grattarolaite (Fe3O3(PO4)) | r2SCAN+U | lattice vibrational entropy at 50 K: 11 J/(mol K) | lattice vibrational entropy at 100 K: 45 J/(mol K) | lattice vibrational entropy at 200 K: 122 J/(mol K) | lattice vibrational entropy at 298 K: 190 J/(mol K) | lattice vibrational entropy at 600 K: 345 J/(mol K) | lattice vibrational entropy at 1000 K: 475 J/(mol K) [measured: standard entropy = 219.8 J/(mol K) (298.15 K, PPMS calorimetry)]
ZnInON [Pmc21, no. 26] | r2SCAN | lattice vibrational entropy at 50 K: 8.4 J/(mol K) | lattice vibrational entropy at 100 K: 27.2 J/(mol K) | lattice vibrational entropy at 200 K: 62.4 J/(mol K) | lattice vibrational entropy at 298 K: 91.6 J/(mol K) | lattice vibrational entropy at 600 K: 152.8 J/(mol K) | lattice vibrational entropy at 1000 K: 202.0 J/(mol K)
Fe3Co4Ge2 [P-3m1] | r2SCAN | lattice vibrational entropy at 50 K: 9.9 J/(mol K) | lattice vibrational entropy at 100 K: 57.6 J/(mol K) | lattice vibrational entropy at 200 K: 162.9 J/(mol K) | lattice vibrational entropy at 298 K: 241.2 J/(mol K) | lattice vibrational entropy at 600 K: 391.5 J/(mol K) | lattice vibrational entropy at 1000 K: 504.0 J/(mol K)
Ag6CrSiO8 [I41/amd, no. 141] | r2SCAN | lattice vibrational entropy at 50 K: 69 J/(mol K) | lattice vibrational entropy at 100 K: 173 J/(mol K) | lattice vibrational entropy at 200 K: 334 J/(mol K) | lattice vibrational entropy at 298 K: 453 J/(mol K) | lattice vibrational entropy at 600 K: 694 J/(mol K) | lattice vibrational entropy at 1000 K: 890 J/(mol K)
CuAu2F8 [P21/c, no. 14] | r2SCAN | lattice vibrational entropy at 50 K: 38 J/(mol K) | lattice vibrational entropy at 100 K: 101 J/(mol K) | lattice vibrational entropy at 200 K: 212 J/(mol K) | lattice vibrational entropy at 298 K: 298 J/(mol K) | lattice vibrational entropy at 600 K: 471 J/(mol K) | lattice vibrational entropy at 1000 K: 606 J/(mol K)
BaSe2S [P-421m, no. 113] | r2SCAN+rVV10 | lattice vibrational entropy at 50 K: 27.2 J/(mol K) | lattice vibrational entropy at 100 K: 68.4 J/(mol K) | lattice vibrational entropy at 200 K: 124.8 J/(mol K) | lattice vibrational entropy at 298 K: 161.6 J/(mol K) | lattice vibrational entropy at 600 K: 229.6 J/(mol K) | lattice vibrational entropy at 1000 K: 280.0 J/(mol K)
CuZnPdO4 [Imma] | r2SCAN | lattice vibrational entropy at 50 K: 7.0 J/(mol K) | lattice vibrational entropy at 100 K: 29.4 J/(mol K) | lattice vibrational entropy at 200 K: 81.9 J/(mol K) | lattice vibrational entropy at 298 K: 129.5 J/(mol K) | lattice vibrational entropy at 600 K: 234.5 J/(mol K) | lattice vibrational entropy at 1000 K: 319.2 J/(mol K)
Ba3V2S7 [P63] | r2SCAN+rVV10 | lattice vibrational entropy at 50 K: 54 J/(mol K) | lattice vibrational entropy at 100 K: 145 J/(mol K) | lattice vibrational entropy at 200 K: 295 J/(mol K) | lattice vibrational entropy at 298 K: 400 J/(mol K) | lattice vibrational entropy at 600 K: 599 J/(mol K) | lattice vibrational entropy at 1000 K: 749 J/(mol K)
Na2Pr4O2Cl9 [P21/m, no. 11] | r2SCAN | lattice vibrational entropy at 50 K: 75 J/(mol K) | lattice vibrational entropy at 100 K: 216 J/(mol K) | lattice vibrational entropy at 200 K: 440 J/(mol K) | lattice vibrational entropy at 298 K: 593 J/(mol K) | lattice vibrational entropy at 600 K: 879 J/(mol K) | lattice vibrational entropy at 1000 K: 1093 J/(mol K)
SrY2Si3O10 [P-1] | r2SCAN | lattice vibrational entropy at 50 K: 16 J/(mol K) | lattice vibrational entropy at 100 K: 67 J/(mol K) | lattice vibrational entropy at 200 K: 179 J/(mol K) | lattice vibrational entropy at 298 K: 277 J/(mol K) | lattice vibrational entropy at 600 K: 498 J/(mol K) | lattice vibrational entropy at 1000 K: 686 J/(mol K)
RbEu3F10 [Fm-3m, no. 225] | r2SCAN | lattice vibrational entropy at 50 K: 39 J/(mol K) | lattice vibrational entropy at 100 K: 123 J/(mol K) | lattice vibrational entropy at 200 K: 281 J/(mol K) | lattice vibrational entropy at 298 K: 400 J/(mol K) | lattice vibrational entropy at 600 K: 630 J/(mol K) | lattice vibrational entropy at 1000 K: 805 J/(mol K)
Mg6SiO8 [Fm-3m, no. 225] | r2SCAN | lattice vibrational entropy at 50 K: 2 J/(mol K) | lattice vibrational entropy at 100 K: 20 J/(mol K) | lattice vibrational entropy at 200 K: 98 J/(mol K) | lattice vibrational entropy at 298 K: 186 J/(mol K) | lattice vibrational entropy at 600 K: 399 J/(mol K) | lattice vibrational entropy at 1000 K: 579 J/(mol K)